Calculations on Mg4Ni5Sn6 [R3m] with r2SCAN yield a density of states at the Fermi energy including spin-orbit interaction of 0.46 per eV per atom. Calculations on Zr3V4Fe2 [P-1] with r2SCAN yield a relative change in magnetic moment per unit volumetric strain, (dM/M)/(dV/V) of 3.88 and a hydrostatic bulk modulus of 121 GPa. With r2SCAN, we obtain for SrAu2GaSn [I-4m2] a density of states at the Fermi energy including spin-orbit interaction of 0.40 per eV per atom. With r2SCAN, we obtain for Mg2In2O5 [R3m] a softest optical mode frequency at q = 0 (negative if unstable) of 66.28 cm-1, a one-third of the trace of the high-frequency dielectric tensor of 3.661, a directionally averaged long-wavelength refractive index of 1.913 and a double refraction (ne − no) of -0.060. With r2SCAN+U, we obtain for LiCo2O4 [C2/c] a largest sphere-integrated spin magnetic moment of 1.02 Bohr magnetons and an energy of the lowest competing magnetic order relative to the lowest altermagnetic order of -2.8 meV per magnetic atom. With MACE-MPA-0 (machine-learned potential), we obtain for CsNa5As2 [Immm] (remark: without LO-TO splitting) a top zone-centre optical mode of 246 cm-1. Calculations on KLu(SO4)2 [R-3] with r2SCAN yield an E above hull of 0.0 meV per atom, an energy of cohesion of 5.05 eV per atom and a density ρ of 3.97 g/cc. Calculations on carbon replacing nitrogen (CN) (site 1 of 2) in Hf2ZrN2 [R3m] (1 out of 14) with vdW-DF2 yield a near-Fermi-level density of states (DOS, window half-width ≈ 0.4 eV) of 0.613 states/eV per atom. Calculations on Ni3Bi2Te2 [C2/m] with r2SCAN+rVV10 yield a density of states at the Fermi energy including spin-orbit interaction of 0.58 per eV per atom. With r2SCAN+rVV10, we obtain for C10H10O3 [P-1] an average Bader volume per C atom of 9.7 Å3, an average Bader volume per H atom of 5.8 Å3 and an average Bader volume per O atom of 15.6 Å3. With r2SCAN, we obtain for Co6Ga2Al4ZnIn [C2/m] a net magnetization of 0.1 μB per atom. With r2SCAN+U, we obtain for BiCo2F9 [C2] a closest Co–F contact distance of 1.85 angstrom and a closest Bi–F contact distance of 2.21 angstrom. Calculations on ZnMgPtSb [F-43m] with HSE06 yield a near-Fermi-level density of states (DOS, window half-width ≈ 0.2 eV) of 0.443 states/eV per atom and a mean Fermi velocity ⟨vF⟩ of 8.388 10⁵ m/s. Calculations on RaSr3Sn4O12 [Amm2] with r2SCAN yield an average Bader charge of Ra of 1.60 e, an average Bader charge of Sr of 1.64 e, an average Bader charge of Sn of 2.58 e and an average Bader charge of O of -1.40 e. With r2SCAN, we obtain for Y2CuZn16 [R3m] a density of states at the Fermi energy of 0.26 per eV per atom. With HSE06, we obtain for thiospinel MnSc2S4 a calculated bandgap energy of 2.4 eV. With r2SCAN, we obtain for TiIr [P4/mmm] a near-Fermi-level density of states (DOS, window half-width ≈ 0.2 eV) of 0.881 states/eV per atom and a mean Fermi velocity ⟨vF⟩ of 4.498 10⁵ m/s. Calculations on Mn2ScO6 [P-31m] with r2SCAN+U yield a density ρ of 4.51 g/cc. Calculations on Be2Ge2As3P [C2] with r2SCAN yield a gravimetric heat capacity at constant volume (298 K) of 0.398 J/(g K). With r2SCAN with HSE06 band edges, we obtain for copper replacing zinc (CuZn) in zinc-blende ZnSe [F-43m] (in the growth regime where the defect forms most readily) (remark: further charges may be stable) an energy of defect formation with the Fermi level at the gap centre of 0.16 eV. Calculations on CsNa2Cu2Cl6 [P-1] with r2SCAN+rVV10 yield a saturation magnetic polarisation Js of 0.040 T and a spin polarization P at the Fermi energy of -100 %. With BEEF-vdW, we obtain for 1T-TaSe2 [P-3m1] (-1.6% uniaxial strain along [11-20]) a softest optical mode frequency at q = 0 (negative if unstable) of 140.3 cm-1. With r2SCAN, we obtain for η-Mo3Mn3C a relative change in magnetic moment per unit volumetric strain, (dM/M)/(dV/V) of 1.79 and a hydrostatic bulk modulus of 181 GPa. Calculations on zinc-blende InAs [F-43m] with HSE06 yield a calculated maximum gap around the Fermi energy of 0.478 eV and a calculated energy of the lowest unoccupied state relative to the highest occupied state of 0.478 eV. As measured, it has a band gap of 0.36 eV. Calculations on tetragonal beta-Bi2O3 with r2SCAN yield a dimensionless Fröhlich coupling strength for electrons of 1.56, an Eb (electron polaron) of 72 meV, a polaronic electron mass of 0.47 m_e, a hole–LO-phonon Fröhlich coupling αh of 5.64 and a mean polar LO phonon energy of 45 meV. With r2SCAN, we obtain for CuGa2AsS2 [I-4m2] (at a temperature of 300 K) a frequency ω at which the normalized cumulative κL reaches 50% of 40 cm-1 and a frequency ω at which the normalized cumulative κL reaches 90% of 98 cm-1. Calculations on SiSe [Imma] with r2SCAN+rVV10 yield an enthalpy of formation of -0.3 eV per atom. With r2SCAN, we obtain for MgGeP [R-3m] an imaginary dielectric function ε2 (interband only) at 3 eV of 6.1 and an imaginary dielectric function ε2 (interband only) at 5 eV of 14. Calculations on CaZnSn [Pnma] with HSE06 yield a calculated bandgap energy of 0.0 eV. Calculations on LaMgPt4 [F-43m] with PBEsol + SOC yield a superconducting gap parameter Δ of 0.11 meV, a London penetration depth λL of 65 nm, a ξ of 500 nm, an electronic specific heat coefficient γ including electron-phonon enhancement of 12 mJ/(K² mol of formula units), a N_↑(EF) + N_↓(EF) of 0.56 per eV per atom and an intraband plasma frequency Ωp of 3.7 eV. Calculations on TiNiPt2 [P4/mmm] with r2SCAN yield a density of states at the Fermi energy of 0.15 per eV per atom. Calculations on conduction electrons in SrY2S4 [Cmcm] with HSE06 + SOC yield a maximum power factor per unit relaxation time (PF/τ) at 300 K of 4.1 ×10¹⁰ W/(m K² s), a maximum power factor per unit relaxation time (PF/τ) at 600 K of 11 ×10¹⁰ W/(m K² s) and a maximum power factor per unit relaxation time (PF/τ) at 900 K of 20 ×10¹⁰ W/(m K² s).